Simulation summary

At the PBEsol level, ScTiIr (P-62m) (remark: doubtful) shows a ρph(300 K) in the ab plane of 222.0 μΩ cm, a c-axis electron-phonon resistivity at room temperature of 98.57 μΩ cm, a λep of 0.932 and an electron MFP at room temperature of 1.220 nm.
At the r2SCAN level, HfPdNi₂Ge₂ (No. 99) ((001) in-plane biaxial strain of +1%) shows a ρph(300 K) in the ab plane of 57.26 μΩ cm, a c-axis electron-phonon resistivity at room temperature of 104.1 μΩ cm, a λep of 0.898 and an electron MFP at room temperature of 1.951 nm.
According to PBEsol, Ti₂AlN (No. 194) has a ρph(300 K) in the ab plane of 16.43 μΩ cm, a c-axis electron-phonon resistivity at room temperature of 22.33 μΩ cm, a λep of 0.266 and an electron MFP at room temperature of 8.580 nm. Experimentally, it has a resistivity of 35.002 μΩ cm (MAX phase, polycrystal, conductivity of a pellet) and a resistivity of 34.3 μΩ cm (211 MAX phase, 300 K, sample b, residual resistivity ratio 2.8).
According to r2SCAN, AlB2-type MgB2 (P6/mmm) has a ρph(300 K) in the ab plane of 6.619 μΩ cm, a c-axis electron-phonon resistivity at room temperature of 6.137 μΩ cm, a λep of 0.678 and an electron MFP at room temperature of 18.32 nm. As measured, it has a resistivity of 10 μΩ cm (AlB2 type, 300 K, clean sample) and an electron–phonon coupling constant of 0.89 (polycrystal, 87.7% dense, by McMillan's formula, McMillan formula with Tc = 39 K).